First-principles data

Experiment gives Mn2O(BO3) (P21/c) a Néel temperature of 26 K (by magnetisation and heat capacity, on a single crystal). According to r2SCAN+U, Mn<sub>2</sub>O(BO<sub>3</sub>) in P2<sub>1</sub>/c has a Neel temperature of 68 K, a mean field temperature of 163 K and a Curie Weiss temperature of 20 K.